Computed values

BaHfN2O8 (space group P-3m1, no. 164) by DD-RSH-CAM => calculated smallest direct gap 7.130 eV, median energy of the optical transitions 14.46 eV
La3Ga4Ge4 (space group Immm, no. 71), (001)-oriented surface by r2SCAN+rVV10 (remark: perhaps lowered by a distortion) => surface energy 0.82 J/m2
H6SiC3ONF5 (space group Pnma, no. 62) by r2SCAN => volume 11.6 Å³/atom [experiment: volume 11.68 Å³/atom (150 K, diffraction)]
Ca2RuNbO6 (space group P21/c, no. 14) by HSE06 => calculated least direct gap 1.76 eV